BaHgIn (#44) by r²SCAN → enthalpy of formation -0.63 eV atom⁻¹
TaRu2Ga (Fm-3m), on the lattice of TaNi2Ga by PBEsol → DOS within ~0.2 eV of E_F 0.050 states/eV per atom
γ''-NbNi3 (I4/mmm) by PET-OMAD-S (machine-learned potential) → elastic modulus C44 122.5 GPa, Poisson's ratio ν_H in the Hill approximation 0.298, longitudinal wave velocity of the polycrystalline aggregate 6.047 km/s, polycrystalline transverse sound velocity 3.243 km/s, Debye temperature Θ_D from the average sound velocity 472.1 K
ordered Mg0.5Zn0.5O (#166), biaxial ε_∥ = +1.5%, (0001) plane by PBEsol → elastic modulus C33 294.0 GPa, elastic modulus C44 67.02 GPa, strain energy per atom 4.076 meV per atom, average in-plane stress (tensile positive) 5.123 GPa, Poisson's ratio ν_H in the Hill approximation 0.289, longitudinal wave velocity of the polycrystalline aggregate 7.095 km/s
Y2RhPt (#225) by r²SCAN → net magnetization 0.00 μB/atom
BN (boron nitride) (#216) by r²SCAN (remark: without LO-TO splitting) → highest optical phonon frequency at Γ 1044 cm⁻¹; vs experiment: highest zone-centre phonon 1056 cm⁻¹ (zinc blende (cubic), Raman scattering)
Cs2KCd3P3 (#129) by r²SCAN → enthalpy of formation -0.46 eV atom⁻¹
CaC2-type barium peroxide, biaxial ε_∥ = -1.2%, (001) plane by PBEsol (remark: doubtful) → minimum distance from Ba to its nearest neighbors 2.658 Å
MgB2O(OH)6 (#86) by r²SCAN+rVV10 → volume per atom 7.2 Å³/atom; vs experiment: MgB2O(OH)6 (P42): volume 7.42 Å³/atom (diffraction)
Na23Tb3Mn10O36 (C2) by r²SCAN+U → mass per unit volume 4.52 g/cm³, energy relative to competing phases 45 meV per atom
wurtzite ZnTe (P63mc) by PBEsol → volume per atom 28.0 Å³/atom; vs experiment: volume 27.59 Å³/atom (diffraction)
LiZrSe2 (#164) by r²SCAN+rVV10 → mass per unit volume 5.34 g/cm³, energy of cohesion 4.81 eV atom⁻¹, N(E_F) 0.39 per eV per atom
Mg5Ga2 (pentamagnesium digallide) (#72) by PBE → volume per atom 20.7 Å³/atom; vs experiment: volume 20.68 Å³/atom (diffraction)
BiHgF3 (#160) by optB86b-vdW → mass per unit volume 8.09 g/cm³, energy relative to competing phases 154 meV per atom
KTaO3 (KTO) (#221), biaxial ε_∥ = +2%, (001) plane by r²SCAN → volume per atom 13.2 Å³/atom; vs experiment: unstrained KTaO3 (Pm-3m): volume 12.69 Å³/atom (298 K, diffraction)
HgVAsO6 (P3) by HSE06 → calculated E_g (direct) 2.71 eV
Ba2LuFe3O8 (P4/mmm) by r²SCAN+U → maximum magnetic moment on an individual atom 3.84 μB, μ_0M_s 0.00 T, energy by which FM order is favored over the best competing order -254.6 meV per magnetic atom
PtS (platinum(II) sulfide) (#131), at p = 12 GPa by PBEsol → volume per atom 17.0 Å³/atom; vs experiment: PtS (P42/mmc) at ambient pressure: volume 18.36 Å³/atom (diffraction)
ordered Sc0.5In0.5N (#123), +3.6% [001]/[110] shear strain by r²SCAN → calculated smallest direct gap 1.186 eV
Cs2ZnS2 (Ibam) by HSE06 → calculated E_g (direct) 3.91 eV
γ-VH2 (Fm-3m) by r²SCAN → mass per unit volume 4.79 g/cm³, energy relative to competing phases 46 meV per atom, energy of cohesion 3.35 eV atom⁻¹, N(E_F) 0.44 per eV per atom; vs experiment: density 4.51 g/cm³, cohesive energy 3.42 eV per atom
W2MoN3 (#187) by r²SCAN → min. optical phonon freq. at Γ (imag. as negative) 84.29 cm⁻¹
Lu2CI2 (Ibam) by HSE06 → calculated VBM–CBM gap 2.07 eV
MgGeN2 (magnesium germanium nitride) (#160) by PBEsol (remark: without LO-TO splitting) → highest optical phonon frequency at Γ 822 cm⁻¹